formula, space group, system, theory, remark, result, observed
IrPTe, Pbca, -, r2SCAN meta-GGA, -, clamped-ion dielectric permittivity ε(∞) 17.4; ionic dielectric constant ε_ion 4.20; index of refraction (n) 4.17; birefringence magnitude 0.460; below-gap reflectance 0.376; αe 11.5 Å³ per formula unit, -
LiCu2Si, Fm-3m, at 20 GPa, GGA-PBEsol, -, elastic modulus C44 154.4 GPa; isotropic Poisson ratio (VRH) 0.310; polycrystalline P-wave velocity 6.976 km/s; transverse wave speed cT in a polycrystalline solid 3.662 km/s; θD^el 563.5 K, -
strontium palladium arsenide (SrPd5As3), Cmcm, -, r2SCAN meta-GGA, -, EFG Vzz (Sr) 1.75 ×10²¹ V/m²; EFG asymmetry parameter η at the Sr site 0.29; Sr quadrupolar coupling constant CQ (absolute value) 12.9 MHz; max. NQR freq. (Sr) 2.13 MHz, -
Ca2PtGe, P21/m, -, r2SCAN meta-GGA, -, hyperbolic window width 0.00 eV; average imaginary part of the interband relative permittivity (800–2500 nm) 21, -
intermetallic Ca2Zn2Ga, Immm, -, r2SCAN meta-GGA, -, mean net atomic charge of Ca from Bader analysis 1.31 e; mean net atomic charge of Zn from Bader analysis -0.79 e; mean net atomic charge of Ga from Bader analysis -1.05 e, -
Ag(NO3)2, P21/c, -, r2SCAN+rVV10, -, DOS-weighted average phonon frequency ωav 540 cm^-1; θD (from mean phonon frequency) 1036 K; largest gap in the vibrational density of states (VDOS) 392 cm^-1; zero-point energy (ZPE) 100.4 meV per atom; isochoric specific heat capacity (298 K) 0.606 J/(g K), -
BaPdGa6, P4/mmm, (201) surface, r2SCAN+rVV10, -, vacuum work function 3.5 eV, -
CdCuAgSiS4, I-4, -, HSE06 hybrid DFT, -, ΔHf -0.6 eV atom⁻¹, -
half-Heusler titanium nickel tin, F-43m, "neutral Ti vacancy, Ti-rich limit", r2SCAN meta-GGA, -, energy of formation 4.2 eV, -
SiO2 (silicon dioxide), Ibam, external pressure of 6 GPa, HSE06+BSE, -, binding energy E_bind of the lowest momentum-direct exciton 0.809 eV; lowest bright exciton energy 6.716 eV; refractive index at 589 nm including excitonic effects 1.660, "SiO2 (amorphous) at ambient pressure: refractive index = 1.46 (infrared); SiO2 (α-quartz, P3121) at ambient pressure: exciton binding energy = 0.6 eV (single crystal, approximate, absorption edge minus first exciton peak)"
potassium cadmium oxide (K2CdO2), Pbcn, "O vacancy, in the growth environment that most promotes this defect", r2SCAN with HSE06 band edges, further charges may be stable, formation energy ΔEf with the Fermi level at the center of the bandgap 0.40 eV, -
intermetallic Mg9In2Al, P4/mmm, -, r2SCAN meta-GGA, -, mean atoms-in-molecules (AIM) basin volume for Mg 10.5 Å³; mean atoms-in-molecules (AIM) basin volume for In 54.6 Å³; mean atoms-in-molecules (AIM) basin volume for Al 56.8 Å³, -
GdHBrF, R-3m, -, r2SCAN+rVV10 shifted to the HSE06 gap, -, refractive index in the long-wavelength limit 1.91; clamped-ion dielectric permittivity ε(∞) 3.64; refractive index at 589 nm 1.94; long-wavelength refractive-index anisotropy 0.077; Δn at 589 nm 0.084; V-number 42, -
BaCu2P4, Fddd, -, r2SCAN meta-GGA, -, stiffness coefficient c44 39.2 GPa; stiffness coefficient c55 58.5 GPa; stiffness coefficient c66 37.0 GPa, -
orthorhombic silicon disulfide, Ibam, Cl on the S site, r2SCAN+rVV10 with HSE06 band edges, -, "ZPL for capture of a valence-band hole (initial charge state 0) 2.00 eV; E_rel (h⁺ capture at q = 0) 1.32 eV; average vibrational quantum for hole capture by a center of charge 0 26 meV; lower bound on the HR factor for hole capture at charge 0 50.8; classical energy barrier for hole capture by multiphonon emission at charge 0 0.09 eV; Eem (radiative h⁺ capture, initial charge 0) 0.68 eV", -
magnesium aluminate (111) (Fd-3m) with a technetium(10-11) (P63/mmc) overlayer, -, -, r2SCAN+rVV10, this method failed a lab check: work of separation, work of separation 2.56 J m-2, -
alpha-aluminum oxide, -, Si–Hf defect pair (Si_Al–Hf_Al), PBE0, Hf_Al–Si_Al(-4) can rearrange into a lower defect; some electrons of Hf_Al–Si_Al(-4) may be the host's own, ε(2−/4−) − Ev 8.22 eV, -
Al2In3PSb4, C2, -, HSE06 hybrid DFT, -, computed band gap 1.1 eV, -
alpha-PbO2-type stannic oxide, Pbcn, under biaxial strain of -1.5% in the (100) plane, GGA-PBEsol, -, computed band gap 1.3 eV, "SnO2 (Pbcn): band gap = 3.74 eV (film, optical transmission)"
bismuth vanadate (010) (C2/c)/xenon(111) (Fm-3m) junction, -, -, r2SCAN+rVV10 with HSE06 band edges, -, barrier height for holes going from BiVO4 to Xe 0.22 eV; barrier height for electrons going from Xe to BiVO4 -3.61 eV, -
RhTa5O14, P-1, -, G0W0 with the Bethe-Salpeter equation (from r2SCAN), -, lowest direct exciton energy (G0W0+BSE) 1.88 eV; binding energy of the lowest-lying singlet exciton with one-shot GW energies 1.20 eV, -
GdBi4O8, Cm, -, HSE06 hybrid DFT, -, hole effective mass along the heaviest direction 8.2 m_0; effective hole mass for density of states calculations 2.2 m_0; effective density of states in the valence band at room temperature 8e+19 per cm³, -
intermetallic Sr3AlBi3, Cmce, -, r2SCAN+rVV10, -, computed band gap 0.6 eV, -
yttrium silver zirconium sulfide (YAgZrS4), Imma, -, r2SCAN shifted to the HSE06 gap, -, refractive index in the long-wavelength limit 2.66; clamped-ion dielectric permittivity ε(∞) 7.08; refractive index at 589 nm 2.98; long-wavelength refractive-index anisotropy 0.056; Δn at 589 nm 0.026; optical absorption edge at 1 μm⁻¹ (direct transitions only) 1.73 eV, -
CsBaBr3, R-3c, on the lattice of CsPbBr3, r2SCAN meta-GGA, -, frequency of the highest optical mode at Γ in the computed cell 178.1 cm^-1, -
Ga4InP2As3, R3m, under biaxial strain of -1.2% in the (0001) plane, HSE06 hybrid DFT, -, computed band gap 1.5 eV, -
aluminum tetraoxycarbide (110) (Cmc21)/boron nitride (0001) (P63/mmc) junction, -, -, r2SCAN+rVV10 with HSE06 band edges, -, barrier height for holes going from Al4CO4 to BN -0.13 eV; barrier height for electrons going from BN to Al4CO4 -0.44 eV, -
D019 Mg3Y, -, -, DFT-LDA, -, electronic density of states near the Fermi level (within about 0.2 eV) 0.856 states/eV per atom, -
NbSbP2O10, P4mm, under biaxial strain of +0.8% in the (001) plane, HSE06+BSE, -, refractive index at 589 nm including excitonic effects 1.968, -
HfNiSb, F-43m, -, r2SCAN meta-GGA, -, distance between the nearest hafnium and nickel atoms 2.63 Å; distance between the nearest nickel and antimony atoms 2.63 Å, -
Th6GdPb4LiCl36, P-3, -, r2SCAN+rVV10, -, ρ 4.20 g/cm³; formation energy ΔEcp relative to the most competing phases 81 meV per atom; cohesive energy Ec 4.38 eV atom⁻¹, -
kesterite ZnAg2SiSe4, -, Si vacancy, r2SCAN with HSE06 band edges, further charges may be stable, ε(2+/1+) − Ev 0.56 eV; Ec − ε(2+/1+) 1.41 eV; ε(1+/0) − Ev 0.63 eV; Ec − ε(1+/0) 1.34 eV; ε(0/1−) − Ev 1.21 eV; Ec − ε(0/1−) 0.76 eV, -